DFT results

DFT-r2SCAN run on Ag2CdS4Si [Pmn21, orthorhombic], absolute temperature 300 K finished: median free path (heat carriers) = 26 nm, median speed (heat carriers) = 1.6 km/s, median lifetime (heat carriers) = 15 ps
r2SCAN + SOC run on Na3AlP2 (sodium aluminum phosphide) [Ibam, orthorhombic], hole transport finished: highest power factor over relaxation time (300 K) = 22 ×10¹⁰ W/(m K² s), highest power factor over relaxation time (600 K) = 48 ×10¹⁰ W/(m K² s), highest power factor over relaxation time (900 K) = 58 ×10¹⁰ W/(m K² s)
DFT-r2SCAN run on CaFeSn3 intermetallic [Pm-3n, cubic] finished: volume = 23.1 Å³/atom
PET-OMAD-S+D3(BJ) (machine-learned potential) run on alpha-AgGaO2 [R-3m, rhombohedral], [11-20], [0001] shear strain component = +1.5% (remark: without LO-TO splitting) finished: highest zone-center phonon = 659 cm-1 [experiment: unstrained AgGaO2 (3-layer polytype, R-3m): highest zone-centre phonon = 674 cm⁻¹ (powder, Raman)]
r2SCAN+U+rVV10 run on Mg2MnBr6 (magnesium manganese bromide) [P-31m, trigonal] finished: mean spins with what they induce (Mn) = 5 μB
r2SCAN+rVV10 run on Mn2GeSe4 [I-4] finished: elastic constant (C11) = 58.5 GPa, elastic constant (C12) = 40.0 GPa, elastic constant (C13) = 28.0 GPa, elastic constant (C33) = 48.7 GPa, elastic constant (C44) = 22.1 GPa, elastic constant (C66) = 31.3 GPa
DFT-r2SCAN run on LaMg5Pt2 [Immm] finished: colour CIELAB (L*) = 85, colour CIELAB (a*) = 2, colour CIELAB (b*) = 4, colour CIELAB (C*) = 4
SevenNet-0 (machine-learned potential) run on YSc2AlN4 (yttrium scandium aluminum nitride) [Pmmm, orthorhombic] finished: lowest optical phonon at the zone centre (negative if imaginary) = -225.3 cm⁻¹
r2SCAN with HSE06 band edges run on Ca2HfO4 (calcium hafnium oxide) [Pbam, orthorhombic], vacancy on the Ca sublattice finished: emission width at 300 K (electron capture at charge -1) = 0.66 eV
r2SCAN+D3(BJ) run on WRu4Al3 [I4/mmm], neutral W vacancy, 32-atom cell finished: density of states within about 0.4 eV of the Fermi level = 0.604 states/eV per atom
r2SCAN+rVV10 run on ordered Hg0.5Zn0.5Te [Pmn21, orthorhombic] (remark: without LO-TO splitting) finished: highest zone-center phonon = 182 cm-1
DFT-r2SCAN run on Rb2UTa3O12 (rubidium uranium tantalum oxide) [R-3m, rhombohedral] finished: formation energy = -2.89 eV/atom
DFT-r2SCAN run on Sc0.733Hf0.267Ru [Pm-3m], random alloy finished: mean nearest neighbour distances (Sc–Ru) = 2.78 Å, mean nearest neighbour distances (Hf–Ru) = 2.76 Å
r2SCAN + SOC run on Sr2NbN3 (strontium niobium nitride) [C2/c, monoclinic], electron carriers finished: Seebeck coefficient at 300 K (doping 1e+18 per cm³) = -698 μV/K, Seebeck coefficient at 300 K (doping 1e+19 per cm³) = -500 μV/K, Seebeck coefficient at 300 K (doping 1e+20 per cm³) = -306 μV/K, Seebeck coefficient at 300 K (doping 1e+21 per cm³) = -119 μV/K
DFT-r2SCAN run on ordered Hg0.75Zn0.25S0.5Se0.5 [Cmm2, orthorhombic], Bi on the Zn site, site fraction 1/4 finished: lattice constant a = 8.504 Å, lattice constant b = 8.482 Å, lattice constant c = 5.977 Å, mean distance from the doped site to its 4 nearest neighbours = 2.776 Å, change in volume per atom = 4.028 %
DFT-r2SCAN run on AuLaOSe [Cmme, orthorhombic], absolute temperature 300 K finished: median free path (heat carriers) = 7.8 nm, median speed (heat carriers) = 1.7 km/s, median lifetime (heat carriers) = 6.0 ps
DFT-PBEsol run on SrAu2P2 (strontium gold phosphide) [I4/mmm, tetragonal] finished: density of states within about 0.2 eV of the Fermi level = 0.299 states/eV per atom
PET-OMat-S (machine-learned potential) run on L21 Fe2GeTi finished: longitudinal speed of sound in a polycrystal = 6.849 km/s, transverse speed of sound in a polycrystal = 3.975 km/s, elastic Debye temperature = 572.3 K
DFT-r2SCAN run on CaEuAuAs [F-43m] finished: magnetisation = 0.83 T, spin polarisation at Fermi level = 96 %
HSE06+D3(BJ) run on P2Se [P21/m], +1.5% biaxial strain in the (001) plane finished: volume = 20.0 Å³/atom
DFT-r2SCAN run on Sc3SeTe2 [C2/m, monoclinic] finished: reflectance (450 nm) = 25 %, reflectance (550 nm) = 19 %, reflectance (633 nm) = 35 %, reflectance (650 nm) = 39 %
DFT-r2SCAN run on Ba2Ti11O24 (barium titanium oxide) [P1, triclinic], neutral vacancy on the O sublattice finished: change of the net moment by a vacancy = 2 μB
DFT-r2SCAN run on YIr2B2 (yttrium iridium boride) [Fddd, orthorhombic] finished: elastic constant (C44) = 44.9 GPa, elastic constant (C55) = 102 GPa, elastic constant (C66) = 76.5 GPa
r2SCAN+rVV10 run on Cu(111) on LaScO3(001) (orthorhombic perovskite structure) (remark: this method failed a lab check: a work of adhesion's change between two substrates) finished: work of separation = 1.19 J/m², work of adhesion (at most twice the metal's surface energy) = 1.19 J/m², contact angle = 111 degrees
r2SCAN + SOC run on KSb2O4(PO4) [C2/c] finished: valence spin splitting = 0.00 meV, valence spin splitting coefficient α = 0.00 eV Å, conduction spin splitting = 0.00 meV, conduction spin splitting coefficient α = 0.00 eV Å
HSE06 + SOC run on Sr6SnO8 (strontium tin oxide) [Fm-3m, cubic], electron carriers finished: Seebeck coefficient at 900 K (doping 1e+18 per cm³) = -520 μV/K, Seebeck coefficient at 900 K (doping 1e+19 per cm³) = -323 μV/K, Seebeck coefficient at 900 K (doping 1e+20 per cm³) = -144 μV/K
r2SCAN+rVV10 run on HgScTc2O8 (mercury scandium technetium oxide) [P-3m1, trigonal] finished: volume = 18.4 Å³/atom
HISS run on Pd2PtSn intermetallic [P4/mmm, tetragonal], -1.5% (001) biaxial strain finished: lowest optical phonon at the zone centre (negative if imaginary) = 91.51 cm⁻¹
DFT-PBEsol run on As4Ga3In4Sb3 [R3m, rhombohedral], under 8 GPa pressure (remark: doubtful: the gap is so narrow that the bands may be inverted) finished: hole mass (harmonic mean over directions) = 0.065 m_e
DFT-r2SCAN run on shandite-type Co3InS2Sn, absolute temperature 600 K finished: median free path (heat carriers) = 6.3 nm, median speed (heat carriers) = 2.5 km/s, median lifetime (heat carriers) = 2.8 ps
DFT-PBEsol run on Ta2PdSi2 [Immm], on the lattice of Zr2PdSi2 finished: lowest optical phonon at the zone centre (negative if imaginary) = 42.46 cm⁻¹
HSE06+BSE run on Na5InF8 (sodium indium fluoride) [C2/m, monoclinic] finished: binding energy of the lowest direct exciton = 1.812 eV, energy of the lowest bright exciton = 5.030 eV, refractive index at 589 nm with excitons = 1.421